Computed values

Within G0W0 from r²SCAN, with r²SCAN's spin-orbit correction, beta-Ga2Se3 (light: 405, lifetime: 1, gap: G0W0, bands: semilocal) is found to have a theoretical bandgap of the PV cell absorber of 2.39 eV. When it is measured, the band gap is 1.98 eV (β, 300 K, electrical).
Within HSEsol, Al4Cd3Mg4Zn in P-43m, #215 is found to have an average DOS within approximately ±0.4 eV of the Fermi level of 0.319 states/eV per atom.
BIn2Sc6 in Fm-3m, #225 was studied in r2SCAN, where its CIELAB lightness L* equals 73, its redness (a*) equals 4, its CIE b* equals 2 and its C* value in CIELAB color space equals 5.
Within r²SCAN+rVV10, Sr2Ca2Sb2O in I4/mmm (at 600 K) is found to have a κph ∥ a of 2.6 W/m·K, a b-direction phonon thermal conductivity kph of 2.6 W/m·K and a lattice thermal conductivity along [001] of 1.0 W/m·K.
Rh(111) in contact with zabuyelite-type Li2CO3(001) was studied in r²SCAN+rVV10 (remark: this method failed a lab check: a work of adhesion's change between two substrates), where its work of separation W_sep equals 0.51 J m-2, its Wad (capped at 2γ_metal) equals 0.51 J m-2 and its wetting angle θ equals 144 deg.
Within r2SCAN, IrTi in Cmmm, #65 is found to have a shear modulus μ of 81.9 GPa, a Young's modulus of 221 GPa, a Poisson's ratio of 0.35, a ρ of 13.4 g/cm3, a bulk modulus B of 242 GPa and a universal anisotropic index of 0.83.
Within r²SCAN+rVV10, Rb2KVS4 in Pmmn is found to have an E_above_hull of 56 meV/atom, a cohesive energy of the solid of 3.82 eV per atom and a ρ of 2.70 g/cm3.
α-N4Si3 was studied in the RPA on the volume (on r²SCAN's orbitals), where its equilibrium volume V0 within the random phase approximation (RPA) equals 10.51 Å^3/atom. In experiments on N4Si3 (P31c), the volume is 10.49 Å³/atom (diffraction).
AuCa2Co3 in R-3m, #166 (+1% (10-10) biaxial strain) was studied in CHGNet 0.3.0 (machine-learned potential), where its E(ε) − E(0) equals 1.389 meV/atom and its average in-plane normal stress (+ tensile, − compressive) equals 1.228 GPa.
Within r²SCAN with spin–orbit coupling, electrons in BaP8 in P-1 (remark: The undoped crystal's own electrons and holes change the coefficient by 10 μV/K or more up to 10¹⁸ per cm³ at 900 K, and the second set's often at heavier doping and lower temperature too. Those values hang on the gap, and on giving electrons and holes the same relaxation time. r2SCAN usually makes a gap too narrow. HSE06 gives these bands a gap of 1.44 eV) is found to have a S (900 K, doping 1e+18 cm⁻³) of -532 μV K⁻¹, a S (900 K, doping 1e+19 cm⁻³) of -482 μV K⁻¹, a S (900 K, doping 1e+20 cm⁻³) of -290 μV K⁻¹ and a S (900 K, doping 1e+21 cm⁻³) of -118 μV K⁻¹.
Within HSE06+D3, C6H16O4P2 in P-1, #2 is found to have a theoretical band gap of 4.87 eV.
BaSi3Zn in I4mm, #107 was studied in r2SCAN (remark: doubtful), where its intraband plasma frequency ωp (E ∥ c) equals 2.307 eV and its ρ × λ parallel to the c axis equals 52.73 10⁻¹⁶ Ω m².
Within HSE06+D3, SeTeZr in P3m1, #156 is found to have a ρ of 6.36 g/cm3 and a decomposition energy (negative if stable) of 6 meV/atom.
Within r²SCAN+rVV10, melt-quenched amorphous Si0.89Al0.11O0.669N0.851 (remark: a learned potential made the glass) is found to have a harmonic vibrational heat capacity per unit mass at 100 K of 0.192 kJ/(kg K), a harmonic vibrational heat capacity per unit mass at 150 K of 0.345 kJ/(kg K), a harmonic vibrational heat capacity per unit mass at 200 K of 0.484 kJ/(kg K), a harmonic vibrational heat capacity per unit mass at 250 K of 0.605 kJ/(kg K), a harmonic vibrational heat capacity per unit mass at 300 K of 0.708 kJ/(kg K) and a harmonic vibrational heat capacity per unit mass at 400 K of 0.862 kJ/(kg K).
Within r2SCAN, GaRu2Zr in P4/mmm, #123 is found to have a first-neighbor distance r(Ru–Ga) of 2.71 Å and a first-neighbor distance r(Ru–Zr) of 2.71 Å.
Within r2SCAN, Cu2GeS2Te2Zn in P1, #1 is found to have a formation energy from the elements of -0.36 eV per atom.
Within r2SCAN, Ga6ScY in P4/mmm, #123 is found to have an average volume of yttrium atoms by Bader partitioning of 15.0 Å³, an average volume of scandium atoms by Bader partitioning of 11.4 Å³ and an average volume of gallium atoms by Bader partitioning of 19.6 Å³.
InSc2Se in R3m, #160 was studied in MACE-MPA-0 (machine-learned potential), where its frequency of the lowest Γ-point optical mode (negative values denote imaginary frequencies) equals 74.23 1/cm.
Within r2SCAN, CrMn2Ir in P4/mmm is found to have a DOS(EF) (with SOC) of 0.33 per eV per atom and an atomisation energy per atom including spin-orbit effects of 4.42 eV per atom.
Co2Ga2La in Fmmm, #69 was studied in r2SCAN, where its Vzz at the La nucleus equals 6.12 ×10²¹ V/m², its EFG asymmetry parameter η at the La site equals 0.79, its absolute value of the nuclear quadrupole coupling constant of lanthanum equals 30.5 MHz, its position of the highest-frequency peak in the lanthanum NQR spectrum equals 6.10 MHz, its Vzz at the Co nucleus equals 3.45 ×10²¹ V/m² and its EFG asymmetry parameter η at the Co site equals 0.50.
Within r²SCAN with spin–orbit coupling, GaIY in P-3m1, #164 (remark: The undoped crystal's own electrons and holes change the coefficient by 10 μV/K or more up to 10²¹ per cm³ at 300 K, up to 10²¹ at 600 K and up to 10²¹ at 900 K, and the second set's often at heavier doping and lower temperature too. Those values, of which some even have their sign reversed, hang on the overlap, and on giving electrons and holes the same relaxation time. r2SCAN can close a real gap. HSE06 gives these bands no gap) is found to have a σ/τ at zero doping and T = 300 K of 32 ×10¹⁸ per Ω m s, a σ/τ at zero doping and T = 600 K of 35 ×10¹⁸ per Ω m s and a σ/τ at zero doping and T = 900 K of 38 ×10¹⁸ per Ω m s.
Br2I3Li2Na3 in I4/mmm, #139 was studied in r²SCAN+rVV10, where its theoretical band gap equals 4.34 eV.
Within HSE12, AlFe2Zr2 in Immm, #71 (+3% [100] uniaxial strain, lateral dimensions fixed) is found to have a frequency of the lowest Γ-point optical mode (negative values denote imaginary frequencies) of 142.4 1/cm.
Pb2S2SnTe in P-3m1, #164 was studied in r²SCAN-L (remark: doubtful), where its hole eff. mass (directional harmonic avg.) equals 0.126 mₑ.